## C13H11NO5 (P-1)
r²SCAN+rVV10 results
mean Bader basin volume V_Bader of C: 9.7 Å³
mean Bader basin volume V_Bader of H: 4.9 Å³
mean Bader basin volume V_Bader of O: 16.7 Å³
mean Bader basin volume V_Bader of N: 13.8 Å³

## CaRuO4 (I41/amd), T/K = 300
r2SCAN meta-GGA results
intragrain lattice thermal conductivity along a for a grain size of 100 nm: 2.0 W/(m·K)
phonon thermal conductivity in the b direction inside one 100 nm grain: 2.0 W/(m·K)
intragranular κ_lat along the c axis (grain size 100 nm): 2.9 W/(m·K)

## MnScF5 (C2/c)
HSE06 hybrid DFT results
electronic part of the relative permittivity (εel): 2.19
refraction index: 1.48
birefringence: 0.038
normal-incidence reflectivity from ε∞: 0.037
optical polarizability: 6.71 Å³ per formula unit

## Tl2AgNp2Se6 (P-1)
r²SCAN+rVV10 results
6s-projected local density of states at the Fermi level per eV per thallium atom: 0.19
6p-projected local density of states at the Fermi level per eV per thallium atom: 0.094
4d-projected local density of states at the Fermi level per eV per silver atom: 0.80
6d-projected local density of states at the Fermi level per eV per neptunium atom: 0.16
5f-projected local density of states at the Fermi level per eV per neptunium atom: 0.58
4p-projected local density of states at the Fermi level per eV per selenium atom: 0.63

## LaFeAl3 (Pm-3m)
r2SCAN meta-GGA results
electric field gradient Vzz at Al: -4.93 ×10²¹ V/m²
EFG asymmetry parameter η at the Al site: 0.00
absolute value of the nuclear quadrupole coupling constant of aluminum: 17.5 MHz
highest ν_NQR(Al): 5.24 MHz

## TlUWO6 (Imma)
r²SCAN+U results
⟨q_Bader⟩(Tl): 0.86 e
⟨q_Bader⟩(U): 2.91 e
⟨q_Bader⟩(W): 3.28 e
⟨q_Bader⟩(O): -1.17 e

## LuVCo4 (F-43m)
r2SCAN meta-GGA results
remark: doubtful
cell volume per atom: 13.6 Å3/atom

## MnTiSe4 (P2/m)
r²SCAN+rVV10 results
magnetic moment per atom: 0.51 μB/atom

## Y2Mg3Ag2 (C2/m)
r2SCAN meta-GGA results
remark: metallic, and in good metals electrons carry most of the heat
ratio of bulk to shear moduli (K/G): 2.22
P-wave velocity VP: 4.40 km/s
transverse elastic wave velocity vt: 2.33 km/s
mean sound speed: 2.61 km/s
Debye temperature θD: 272 K
lower limit of lattice thermal conductivity: 0.62 W/(m·K)

## ScCoZn3 (P-1)
r2SCAN meta-GGA results
⟨q_Bader⟩(Sc): 1.49 e
⟨q_Bader⟩(Co): -0.88 e
⟨q_Bader⟩(Zn): -0.20 e

## BaSi7P10 (P1)
r2SCAN meta-GGA results
hole effective mass at 34° from the c axis: 0.75 m0
hole mass 10° off the bc-plane normal: 1.4 m0
hole mass 35° off the (010) normal: 5.5 m0

## PdSnS3 (C2/m)
HSE06 with spin–orbit coupling results
Seebeck coefficient S (undoped, DOS scattering, 900 K): -655 μV/K

## AuAlSe2 (Ibam), vacant Au site (VAu)
r²SCAN+rVV10 with HSE06 band edges results
E(0/-1) - E_VBM: 0.07 eV
E_CBM - E(0/-1): 1.97 eV

## Zr2Ti2C3N (R-3m)
DFT-LDA results
density of states N(E) averaged over approximately EF ± 0.2 eV: 0.244 states/eV per atom

## YBiO3 (C2/c)
r2SCAN meta-GGA results
phonon cutoff frequency: 622 cm^-1
first moment of the normalized phonon density of states: 284 cm^-1
ΘD from the first moment of the phonon DOS: 544 K
widest gap in the phonon density of states: 16 cm^-1
zero-point energy (ZPE): 52.8 meV/atom
constant-volume specific heat (Cv, 298 K): 0.299 J/g·K

## D022 niobium trialuminide
r²SCAN with spin–orbit coupling results
remark: The undoped crystal's own electrons and holes change the coefficient by 10 μV/K or more up to 10²¹ per cm³ at 300 K, up to 10²¹ at 600 K and up to 10²¹ at 900 K, and the second set's often at heavier doping and lower temperature too. Those values hang on the overlap, and on giving electrons and holes the same relaxation time. HSE06 gives these bands no gap
undoped thermopower at 300 K with ∇T along a: 11 μV/K
undoped thermopower at 600 K with ∇T along a: 29 μV/K
undoped thermopower at 900 K with ∇T along a: 36 μV/K
Seebeck tensor component Scc at 300 K without doping: -15 μV/K
Seebeck tensor component Scc at 600 K without doping: -8 μV/K
Seebeck tensor component Scc at 900 K without doping: -5 μV/K

## RbMgAlCl6 (P-31c)
r²SCAN+rVV10 shifted to the HSE06 gap results
E_onset (direct absorption, α = 1/μm): 6.62 eV
calculated energy difference ΔE (absorption onset minus band gap): 0.09 eV
E_onset (direct absorption, α = 10/μm): 7.16 eV
linear absorption coefficient (direct transitions, 589 nm): 0.00 per μm
ideal PCE at 0.5 μm absorber thickness (direct transitions only): 0.0 %

## Tl3CoCl5 (I4/mcm)
r²SCAN+U+rVV10 results
remark: has imaginary modes; without LO-TO splitting
ω_max(Γ): 314 cm^-1

## A15 triniobium germanide (Pm-3n)
r2SCAN meta-GGA results
bare conduction-electron plasma energy Ep: 3.84 eV
position of the lowest plasmon resonance: 20.51 eV
solar-weighted absorptance of an optically thick sample: 39 %
visible transmittance T_vis at a film thickness of 10 nm: 18 %
⟨ε2^inter⟩ (800–2500 nm): 45
experimental value: Nb3Ge (Pm-3n): plasma energy = 4 eV (film, far-infrared transmission)

## MgCu9Sb2 (R-3m)
r2SCAN meta-GGA results
L* value: 87
a*: 2
CIE b*: 3
C* value in CIELAB color space: 4

## Ti3AgZn4 (Pmmm)
r2SCAN meta-GGA results
C11: 112 GPa
C12: 107 GPa
C13: 110 GPa
C22: 186 GPa
C23: 39.3 GPa
C33: 192 GPa

## CsPu2F8 (C2/m)
r2SCAN meta-GGA results
calculated minimum vertical gap between the valence and conduction bands: 0.12 eV

## CuZn (110)–TiSi2 (111) (C49 type) interface
r²SCAN+rVV10 results
interfacial work of separation: 2.17 J/m2
Wad (capped at 2γ_metal): 2.17 J/m2
Young contact angle θY: 70 deg
equilibrium interface separation deq: 1.83 Å

## Pt2Ge3 (P63/mmc)
r2SCAN meta-GGA results
mean Bader basin volume V_Bader of Pt: 21.2 Å³
mean Bader basin volume V_Bader of Ge: 15.5 Å³

## Ga2SeS2 (Cc)
r²SCAN shifted to the HSE06 gap results
E_onset (direct absorption, α = 1/μm): 2.94 eV
calculated energy difference ΔE (absorption onset minus band gap): 0.13 eV
E_onset (direct absorption, α = 10/μm): 3.97 eV
linear absorption coefficient (direct transitions, 589 nm): 0.00 per μm
ideal PCE at 0.5 μm absorber thickness (direct transitions only): 5.1 %

## SbInO3 (Cm)
r2SCAN meta-GGA results
calculated energy band gap: 3.43 eV

## orthorhombic perovskite lanthanum scandium oxide, H in an interstitial position (H_i)
DD-RSH-CAM results
E(+1/-1) - E_VBM: 4.86 eV
E_CBM - E(+1/-1): 2.36 eV

## Y8Co5 (P21/c)
r2SCAN meta-GGA results
E_f: -0.05 eV/atom

## NaLuTe2 (R-3m)
PET-OMAD-S+D3(BJ) (machine-learned potential) results
cell volume per atom: 28.0 Å3/atom

## YTiNbO6 (P21/c)
r2SCAN meta-GGA results
minimum Ti–O interatomic distance: 1.77 Å
minimum Nb–O interatomic distance: 1.83 Å
minimum Y–O interatomic distance: 2.27 Å

## pyrochlore Lu2Ge2O7 (Fd-3m), temperature: 300, mass of: Ge, mass: 118.7
Boltzmann equation in r²SCAN, with Ge's mass set to 118.7 results
orientation-averaged phonon thermal conductivity at 300 K from the Boltzmann transport equation using r²SCAN and a modified mass for one element: 4.42 W/(m·K)
maximum directional κL at 300 K from the r2SCAN phonon Boltzmann transport equation with one element's mass modified: 4.42 W/(m·K)
r2SCAN BTE phonon thermal conductivity κph in the direction of poorest heat conduction at 300 K, with one element assigned a different mass: 4.42 W/(m·K)
κL,max/κL,min at 300 K (r²SCAN, BTE, mass of one element modified): 1.00
direction-averaged κL at 300 K without isotope scattering (r2SCAN phonon BTE, modified atomic mass for one element): 4.45 W/(m·K)
r²SCAN BTE mode-averaged phonon linewidth normalized by frequency at 300 K with mass substitution on one element: 2.71 %

## C21H13N3O2 (P-1)
r²SCAN+rVV10 results
mean Bader basin volume V_Bader of C: 9.9 Å³
mean Bader basin volume V_Bader of H: 6.6 Å³
mean Bader basin volume V_Bader of O: 17.1 Å³
mean Bader basin volume V_Bader of N: 11.6 Å³